Simulation summary

Task: estimate the r2SCAN+rVV10 result for CaFe2O4-type SrIn2O4.
Answer: atomic volume 13.2 Å^3/atom
In experiments on SrIn2O4 (Pnma), the volume is 13.10 Å³/atom (diffraction).

Task: estimate the r2SCAN+rVV10 result for Sr3AsBrCl2 (No. 123).
Answer: energy above the convex hull 22 meV atom⁻¹, energy of cohesion 4.15 eV per atom and crystal density 3.56 g/cm^3

Task: estimate the DFT (r2SCAN) result for Ca4MgIr (No. 15).
Answer: real part ε_1 of the complex permittivity for 633 nm light -7.7 and ε_2 at 633 nm 7.8

Task: estimate the DFT (r2SCAN) result for alpha-Gd2S3.
Answer: mean force-constant self-term for Gd 124 N/m and mean force-constant self-term for S 106 N/m

Q: What does DD-r2SCANH with spin-orbit coupling give for AgPtSbS3 (No. 19)?
A: The lowest direct band-to-band transition energy minus band gap in DD-r2SCANH is 0.01 eV.

Q: What does DFT (r2SCAN) give for a substitutional magnesium impurity at the silver site (Mg_Ag) in a sheet of Ag2TcBr6 (1 in every 8 substituted)?
A: The WF is 5.94 eV.

Q: What does DFT (r2SCAN) give for PbY2SnTa2O12 (No. 13)?
A: The formation energy per atom is -2.83 eV per atom.

Q: What does hybrid DFT (HSE06) give for ordered In0.75Ga0.25P (No. 31)?
A: The theoretical E_g (direct) is 1.67 eV, the theoretical band gap including spin-orbit coupling is 1.64 eV, the crystal density is 4.61 g/cm^3 and the energy above the lowest-energy combination of other phases is 14 meV atom⁻¹.
Experimentally, In0.75Ga0.25P (P63mc) has a band gap of 1.6 eV (nanostructure, 10 K, photoluminescence assigned to band-to-band emission).